triclinic Li2AgAuP4 (lithium silver gold phosphide) (space group P1), (2,2) superlattice
functional: HSE
theoretical energy gap: 0.71 eV

monoclinic BaHfAs2O8 (space group C2/m)
functional: HSE12+SOC
theoretical energy gap: 6.68 eV

rhombohedral Ca2AuN (calcium gold nitride) (space group R3m)
functional: evGW0@r2SCAN
theoretical energy gap: 0.91 eV

Rh2Bi3 (space group R-3c)
functional: r²SCAN
theoretical energy gap: 0.00 eV

CdSb-type ZnAs, r2SCAN-optimized structure
functional: LC-ωPBE
theoretical energy gap: 4.91 eV
lab value: band gap 0.9 eV (diffuse reflectance)

CdSn2Se2Te (space group P3m1), +1.5% biaxial strain in the (0001) plane
functional: HISS+SOC
theoretical energy gap: 0.42 eV

orthorhombic CdZn5Te6 (cadmium zinc telluride) (space group Pmm2)
functional: M08-HX
theoretical energy gap: 4.68 eV

trigonal Y-Pt-Rh-Al compound Y2Pt3RhAl2 (space group P3m1)
functional: GGA-PBEsol
theoretical energy gap: 0.00 eV

monoclinic Rb3Sr2PaSe6 (rubidium strontium protactinium selenide) (space group C2/m)
functional: HSE
theoretical energy gap: 2.99 eV

ZnBeS2 (space group Pna21)
functional: GW (G0W0@r2SCAN)
theoretical energy gap: 5.25 eV

V-Mo-Mn compound V2MoMn, thin (110)-oriented layer, thickness ≈ 8 Å, Hf substituted for the outermost Mn
functional: HSE
theoretical energy gap: 0.00 eV

Ag2Cd2Ga2TeSe5 (space group P1)
functional: r²SCAN
theoretical energy gap: 0.55 eV